First-principles data

When rhombohedral V$_{2}$Pd$_{2}$N (space group R$\bar{3}$m) is calculated with DFT-r2SCAN, the bulk modulus K is 196 GPa.

When orthorhombic Rh$_{5}$GeB$_{2}$ (space group Immm) is calculated with DFT-r2SCAN, the resistivity × MFP, worst axis is 22.0 ×10⁻¹⁶ Ω m².

When orthorhombic Ba$_{3}$SiBr$_{2}$ (space group Immm) is calculated with r2SCAN+rVV10, the L* value is 57, the colour parameter a* is -5, the CIELAB b* is 1 and the C* is 5.

We ran DFT-r2SCAN on tetragonal La$_{2}$Rh$_{4}$Ge$_{3}$P (space group P$\bar{4}$m2) and found that its unscreened plasma energy of the conduction electrons is 3.74 eV, its minimum principal-axis bare plasma energy ħω_p,min is 2.75 eV, its lowest-energy plasmon is 16.11 eV, its plasmonic FOM (−Re ε/Im ε) at 633 nm is 0.01, its α$_{s}$ (opaque sample) is 45 % and its light transmittance τ$_{v}$ of a 10 nm layer is 34 %.

We ran SCAN+rVV10 on Ag2As2S7 (space group C2/m) (remark: doubtful: it includes the strain energy of another functional's geometry) and found that its formation energy is 0.2 eV/atom.

We ran MACE-MPA-0 (machine-learned potential) on orthorhombic Ba$_{2}$C$_{3}$ (space group Pnnm) (remark: doubtful) and found that its formation energy is 0.0 eV/atom.

When monoclinic BaTi$_{2}$O$_{5}$ (barium dititanate) (space group C2) is calculated with DFT-r2SCAN, the second-order elastic constant C$_{46}$ is -15.6 GPa.

We ran DFT-r2SCAN on monoclinic Sc$_{4}$SbTe$_{3}$S (space group Cm) and found that its cell volume per atom is 26 Å^3/atom.

We ran r2SCAN with HSE06 band edges on Al$_{3}$Pt/a-HfO$_{2}$ (remark: a learned potential made the glass; doubtful) and found that its hole barrier height is 4.401 eV.

We ran r2SCAN+U on orthorhombic MnGeO$_{4}$ (space group Cmmm) and found that its E$_{hull}$ is 0.0 meV per atom and its density ρ is 5.70 g/cm3.

When Yb3Ag2Al7 (space group R-3m) is calculated with DFT-r2SCAN, the interband contribution to ε$_{2}$ at 0.5 eV is 89, the interband contribution to ε$_{2}$ at 0.75 eV is 65, the interband contribution to ε$_{2}$ at 1 eV is 35, the interband contribution to ε$_{2}$ at 1.25 eV is 28, the interband contribution to ε$_{2}$ at 1.5 eV is 24 and the interband contribution to ε$_{2}$ at 2 eV is 24.

We ran DFT-PBEsol on ilmenite-type MgGeO3 (space group R-3) and found that its cell volume per atom is 10 Å^3/atom. When it is measured, the volume is 9.67 Å³/atom (diffraction).

We ran DFT-HSE06 on pyrochlore yttrium pyrogermanate (space group Fd$\bar{3}$m) and found that its theoretical direct gap E$_{g}$^dir is 5.39 eV, its density ρ is 5.97 g/cm3 and its formation energy ΔE$_{cp}$ relative to the most competing phases is 11 meV per atom.

We ran DFT-PBEsol on monoclinic PtNi$_{2}$ (space group C2/m) and found that its net spin moment is 0.6 μ_B/atom.

We ran DFT-r2SCAN on LaThTaN4 (space group I4mm) and found that its Ta–N nearest-neighbor distance is 2.02 angstrom, its La–N nearest-neighbor distance is 2.25 angstrom and its Th–N nearest-neighbor distance is 2.47 angstrom.

We ran r2SCAN+U on cubic Ba$_{2}$FeRuO$_{6}$ (space group Fm$\bar{3}$m) (remark: without LO-TO splitting) and found that its highest Γ-point phonon frequency is 712 cm^-1.

When hole transport in monoclinic ZrF$_{4}$ (zirconium tetrafluoride) (space group P2$_{1}$/c) is calculated with HSE06+SOC (remark: The holes are so heavy that they may hop rather than move in bands, which the calculation assumes), the S (300 K, doping 1e+18 cm⁻³) is 837 μV K⁻¹, the S (300 K, doping 1e+19 cm⁻³) is 638 μV K⁻¹, the S (300 K, doping 1e+20 cm⁻³) is 440 μV K⁻¹ and the S (300 K, doping 1e+21 cm⁻³) is 241 μV K⁻¹.

We ran DFT-r2SCAN on hexagonal Nd$_{3}$NiGaSe$_{7}$ (space group P6$_{3}$) and found that its selenium 4p occupation number per atom is 4.6 and its selenium 4p band centre (filled states only, valence band top at zero) is -2.26 eV.

When triclinic NbAsO$_{4}$ (space group P$\bar{1}$) is calculated with r2SCAN+rVV10, the formation energy is -2.2 eV/atom.

When holes in Pt5AlP (space group P4/mmm) is calculated with HSE06+SOC, the S (900 K, doping 1e+18 cm⁻³) is 1 μV K⁻¹, the S (900 K, doping 1e+19 cm⁻³) is 1 μV K⁻¹, the S (900 K, doping 1e+20 cm⁻³) is 2 μV K⁻¹ and the S (900 K, doping 1e+21 cm⁻³) is 11 μV K⁻¹.

We ran DFT-r2SCAN on NbAs (space group Cmcm) and found that its resistivity × MFP, worst axis is 21.3 ×10⁻¹⁶ Ω m².

We ran r2SCAN+rVV10 on tetragonal ZnGa$_{2}$Te$_{4}$ (zinc gallium telluride) (space group P$\bar{4}$2m) and found that its formation energy is -0.4 eV/atom.

We ran DD-r2SCANH+SOC on hexagonal LuAuO$_{2}$ (space group P6$_{3}$/mmc) and found that its theoretical direct band gap is 3.750 eV.

When orthorhombic CaNiPdAl$_{5}$ (space group Imm2) is calculated with DFT-r2SCAN, the elastic shear modulus is 50.2 GPa, the Young's modulus is 127 GPa, the ν is 0.26, the density ρ is 4.05 g/cm3, the modulus of hydrostatic compression is 88.0 GPa and the universal anisotropic index is 0.17.

When hole transport in monoclinic La$_{2}$ZnPdO$_{6}$ (space group P2$_{1}$/c) is calculated with r2SCAN+SOC, the maximum S²σ/τ at 300 K is 11 ×10¹⁰ W/(m K² s), the maximum S²σ/τ at 600 K is 16 ×10¹⁰ W/(m K² s) and the maximum S²σ/τ at 900 K is 17 ×10¹⁰ W/(m K² s).

When tetragonal Sc$_{2}$CoIn (space group P4/mmm) (under biaxial strain of -0.5% in the (100) plane) is calculated with DFT-r2SCAN, the density of states within about 0.2 eV of the Fermi energy is 0.424 states/eV per atom, the Fermi velocity averaged over the Fermi surface is 4.701 10⁵ m/s, the spin polarization around the Fermi energy is -1.81 %, the largest local spin magnetic moment μ$_{spin}$ is 1.547 μB, the strain energy is 0.470 meV per atom and the average in-plane stress (σ$_{xx}$ + σ$_{yy}$)/2 (tensile > 0) is -0.840 GPa.

When orthorhombic ScCoSi$_{2}$ (space group Pnma) is calculated with DFT-r2SCAN, the average Bader charge of Sc is 1.52 e, the average Bader charge of Co is -0.76 e and the average Bader charge of Si is -0.38 e.

When cubic TbPtSb (space group F$\bar{4}$3m) is calculated with DFT-r2SCAN, the specific heat at constant volume at 298 K is 0.153 kJ/(kg K).

When Cs vacancy in Cs3Y(PO4)2 (space group P21) (site 2a at 0.01 0 0.3) is calculated with r2SCAN with HSE06 band edges (remark: further charges may be stable), the N$_{unpaired}$ (q = 0) is 1 and the N$_{unpaired}$ (q = -1) is 0.00.

When monoclinic Nb$_{2}$Te$_{2}$S (space group P2$_{1}$/m) is calculated with DFT-HSE06, the theoretical E$_{gap}$ with SO coupling is 0.00 eV.

We ran r2SCAN+rVV10 with HSE06 band edges on Sb on Te's site in 3R-MoTe2 (space group R3m) (site 3a at 0 0 0.42, in the growth that favours it most) and found that its defect formation energy at mid-gap is 0.61 eV.

When the $\mathrm{Ca_{i}}$ defect in tetragonal Ca$_{3}$Al$_{2}$O$_{6}$ (tricalcium aluminate) (space group I4/mmm) is calculated with r2SCAN with HSE06 band edges (remark: further charges may be stable), the N$_{unpaired}$ (q = +2) is 0.00, the N$_{unpaired}$ (q = +1) is 1 and the N$_{unpaired}$ (q = 0) is 0.00.